| Formula | Space group | System | experiment | Functional | Calculated band gap [eV] |
|---|---|---|---|---|---|
| Ba2ZrSnO6 | P4/mmm | - | BaZr0.5Sn0.5O3 (alloy, Pm-3m): band gap = 4.2 eV (UV-vis diffuse reflectance at room temperature) | HSE06 | 3.5 |
| Pb2ZrTiO6 (PZT 50/50) | P4mm, No. 99 | - | - | r²SCAN | 2.8 |
| Ba2MgPuO6 | Fm-3m | - | - | r²SCAN | 0.8 |
| RhTeBr | F-43m, No. 216 | - | - | PBE | 0.6 |
| RbAgCl2 | P4/mmm, No. 123 | - | - | PBEsol | 1.3 |
| Ba2ZnAs2 | Ibam, No. 72 | - | - | HSE06 | 1.2 |
| LaAgO2 | P2_1/c, No. 14 | - | - | r²SCAN | 1.8 |
| β-zirconium nitride chloride | - | - | band gap = 2.5 eV | r²SCAN+D4 | 2.1 |
| rhombohedral germanium telluride | - | (0001) biaxial strain, ε = +1% | unstrained GeTe (R3m): optical gap = 0.5 eV | PBEsol | 0.4 |
| SrCaTe2 | P4/mmm | (110) surface, 16.2 Å film | - | PBEsol | 1.6 |
| Pd(CN)2 | Cmmm, No. 65 | - | - | HSEsol | 5.1 |
| Zr2N2S | P-3m1 | +3% biaxial strain in the (0001) plane, other dimensions held | Zr2N2S (P63/mmc): optical gap = 2.9 eV (film, nanostructure, 99 nm, ellipsometry) | LDA | 0.5 |
| LaAl6 | Pm-3m, No. 221 | - | - | WC | 0.0 |
| tetragonal PbTiO3 | P4mm | - | - | PBE | 1.8 |
| Y2Rh3B3C2 | P4/nmm, No. 129 | - | - | r²SCAN+rVV10 | 0.0 |
| scheelite-type NaO4I | - | - | - | HSEsol | 3.8 |
| rock-salt zirconium carbide | Fm-3m, No. 225 | under 4 GPa | - | PW91 | 0.0 |
| TaNiB | Cmcm, No. 63 | - | - | HSE06 | 0.0 |
| elpasolite Cs2NaLaF6 | Fm-3m | - | - | DD-r²SCANH with spin-orbit coupling | 11.9 |
| beta-tellurium dioxide | - | - | optical gap = 3.7 eV (optical absorption) | HSE06 | 3.4 |
| KZr2CO2 | P-3m1 | - | - | r²SCAN | 0.0 |
| KTl3Cl4 | Pm-3m, No. 221 | - | - | r²SCAN+rVV10 | 2.5 |
| CsScI4 | I41/a | - | - | HSE06 | 4.0 |
| InGa2AlAs4 | P-42m | - | - | WC | 0.4 |
| D022-ScAl3 | I4/mmm | no spin | - | r²SCAN | 0.0 |
| β-PdCu | - | - | band gap = 0 eV (metallic, no gap) | AM05 | 0.0 |
| AgSn3SbTe5 | R3m, No. 160 | - | - | HSE06 | 0.2 |
| Cs3PdF5 | Pnma, No. 62 | - | - | HSE06 | 4.2 |
| CaBeF4 (calcium fluoroberyllate) | I4_1/amd, No. 141 | - | - | HSE06 | 10.3 |
| InAl2N3 | I-4m2, No. 119 | (001) biaxial strain, ε = -1.5% | - | HSE06@PBE | 2.9 |
| Ag2PdP2O7 | C2/c, No. 15 | (010) biaxial strain, ε = +1% | - | HSE06@PBE | 3.0 |
| LaRuN2 | P4/mmm, No. 123 | - | - | r²SCAN | 0.0 |